DFT results

| Formula | Symmetry | System | Theory | Atomic volume [Å³ per atom] | experimental value |
|---|---|---|---|---|---|
| tau-Co21Mo2B6 | - | - | r2SCAN meta-GGA | 9.7 | - |
| strontium peroxide (SrO2) | C2/c | - | r2SCAN meta-GGA | 14.6 | SrO2 (I4/mmm): volume = 13.76 Å³/atom (diffraction) |
| CsNaAsCl6 | P312 | - | r2SCAN+rVV10 | 32.8 | - |
| Y3As2Bi | P-3m1 | P3m1 configuration, 17% heteroatomic pairs | r2SCAN meta-GGA | 26.8 | - |